- rhombohedral MgPdF6 (space group R-3): HSE06 hybrid DFT theoretical smallest valence-to-conduction band separation at the same k-point 4.22 eV, bandgap calculated with spin–orbit coupling (SOC) 4.22 eV
- RuSbO4 (space group P2/c): HSE06 hybrid DFT theoretical smallest valence-to-conduction band separation at the same k-point 1.95 eV
- orthorhombic Rb3Ti3O(PO4)3(P2O7) (space group Pca21): DFT-LDA theoretical smallest valence-to-conduction band separation at the same k-point 2.91 eV [measured: band gap = 3.54 eV (orthorhombic, UV-Vis diffuse reflectance)]
- monoclinic La2O2(SO4) (space group C2/c): B3LYP theoretical smallest valence-to-conduction band separation at the same k-point 7.17 eV [measured: band gap = 5.3 eV (monoclinic)]
- Na3SbO4 (space group P2/c): HSE06 hybrid DFT theoretical smallest valence-to-conduction band separation at the same k-point 4.15 eV, bandgap calculated with spin–orbit coupling (SOC) 4.16 eV
- KBaBO3 (space group C2/m): HSE06 hybrid DFT theoretical smallest valence-to-conduction band separation at the same k-point 5.33 eV
- cubic YbPo (space group Fm-3m): HSE06 hybrid DFT theoretical smallest valence-to-conduction band separation at the same k-point 1.62 eV
- monoclinic Rb2Ce2ZrSe6 (space group C2/m): HSE06 hybrid DFT theoretical smallest valence-to-conduction band separation at the same k-point 2.74 eV
- rhombohedral Ba2CePoO6 (space group R-3): HSE06 hybrid DFT theoretical smallest valence-to-conduction band separation at the same k-point 2.86 eV, bandgap calculated with spin–orbit coupling (SOC) 2.43 eV, theoretical smallest direct gap including spin–orbit coupling (SOC) 2.75 eV
- orthorhombic Sr2BeHfS5 (space group Cmc21): HSE06 hybrid DFT theoretical smallest valence-to-conduction band separation at the same k-point 2.03 eV, bandgap calculated with spin–orbit coupling (SOC) 1.90 eV, theoretical smallest direct gap including spin–orbit coupling (SOC) 2.02 eV
- rhombohedral Mg2ZrSnO6 (space group R3): HSE06 hybrid DFT theoretical smallest valence-to-conduction band separation at the same k-point 5.91 eV, bandgap calculated with spin–orbit coupling (SOC) 5.83 eV, theoretical smallest direct gap including spin–orbit coupling (SOC) 5.89 eV
- triclinic Na3H5Se4O16 (space group P-1): HSE06 hybrid DFT theoretical smallest valence-to-conduction band separation at the same k-point 5.89 eV, bandgap calculated with spin–orbit coupling (SOC) 5.89 eV
- orthorhombic Sr2Bi2O5 (space group Pnma): r2SCAN meta-GGA theoretical smallest valence-to-conduction band separation at the same k-point 2.71 eV
- HoTmO2(OH)2 (space group Pm): HSE06 hybrid DFT (remark: 4f levels left out) theoretical smallest valence-to-conduction band separation at the same k-point 5.78 eV
- monoclinic Na2SbAsTe4 (space group P2/m): HSE06 hybrid DFT theoretical smallest valence-to-conduction band separation at the same k-point 1.32 eV, bandgap calculated with spin–orbit coupling (SOC) 0.79 eV, theoretical smallest direct gap including spin–orbit coupling (SOC) 1.21 eV
- LiTlHgTe2 (space group C2/m): HSE06 hybrid DFT theoretical smallest valence-to-conduction band separation at the same k-point 1.48 eV, bandgap calculated with spin–orbit coupling (SOC) 1.17 eV, theoretical smallest direct gap including spin–orbit coupling (SOC) 1.30 eV
- monoclinic Tl2MnSiS4 (space group C2/c): HSE06 hybrid DFT theoretical smallest valence-to-conduction band separation at the same k-point 2.96 eV, bandgap calculated with spin–orbit coupling (SOC) 2.65 eV
- monoclinic Rb2TlGe2Cl7 (space group C2/m): HSE06 hybrid DFT theoretical smallest valence-to-conduction band separation at the same k-point 2.25 eV, bandgap calculated with spin–orbit coupling (SOC) 2.18 eV, theoretical smallest direct gap including spin–orbit coupling (SOC) 2.20 eV
- tetragonal Cs4Ag2Ca2F11 (space group P4mm): HSE06 hybrid DFT theoretical smallest valence-to-conduction band separation at the same k-point 2.18 eV, crystallographic density D_x 4.48 g/cc, E_hull (compound itself excluded from the hull) 36 meV per atom
- monoclinic NpO(AsO4) (space group C2/c): HSE06 hybrid DFT theoretical smallest valence-to-conduction band separation at the same k-point 3.30 eV
- orthorhombic Tl2Ba2O5 (space group Pnma): HSE06 hybrid DFT theoretical smallest valence-to-conduction band separation at the same k-point 1.24 eV, bandgap calculated with spin–orbit coupling (SOC) 1.25 eV, theoretical smallest direct gap including spin–orbit coupling (SOC) 1.25 eV
- wurtzite-derived Mg2SbN3: HSE06 hybrid DFT theoretical smallest valence-to-conduction band separation at the same k-point 2.70 eV
- orthorhombic KIn4Cl5 (space group Immm): HSE06 hybrid DFT theoretical smallest valence-to-conduction band separation at the same k-point 2.55 eV, bandgap calculated with spin–orbit coupling (SOC) 2.53 eV, crystallographic density D_x 3.36 g/cc, E_hull (compound itself excluded from the hull) 60 meV per atom
- monoclinic Rb2MgNpS4 (space group P2/m): HSE06 hybrid DFT theoretical smallest valence-to-conduction band separation at the same k-point 2.84 eV
- orthorhombic ordered GaAl2O5 (space group Pnnm): GW (G0W0 from r2SCAN) theoretical smallest valence-to-conduction band separation at the same k-point 6.99 eV, QP weight at the VBM 0.79, Z(CBM) 0.85, bandgap calculated with spin–orbit coupling (SOC) 6.98 eV, theoretical smallest direct gap including spin–orbit coupling (SOC) 6.99 eV
- monoclinic ordered Rb0.5Li0.5F (space group C2/c): r2SCAN meta-GGA theoretical smallest valence-to-conduction band separation at the same k-point 7.32 eV
- trigonal RbCaRuCl6 (space group P312): HSE06 hybrid DFT theoretical smallest valence-to-conduction band separation at the same k-point 2.22 eV
- monoclinic C5H4N4O (space group P21/c): HSE06 hybrid DFT theoretical smallest valence-to-conduction band separation at the same k-point 4.24 eV, bandgap calculated with spin–orbit coupling (SOC) 4.21 eV
- tetragonal Li4ZnBeO4 (space group I-42m): HSE06 hybrid DFT theoretical smallest valence-to-conduction band separation at the same k-point 5.84 eV
- orthorhombic SeOF2 (space group Pca21): HSE06 hybrid DFT theoretical smallest valence-to-conduction band separation at the same k-point 5.50 eV, bandgap calculated with spin–orbit coupling (SOC) 5.48 eV
- rhombohedral RbSc(SeO3)(SeO4) (space group R-3m): r2SCAN meta-GGA theoretical smallest valence-to-conduction band separation at the same k-point 4.59 eV
- monoclinic Mg2Nb2MoO8 (space group C2/c): HSE06 hybrid DFT theoretical smallest valence-to-conduction band separation at the same k-point 1.41 eV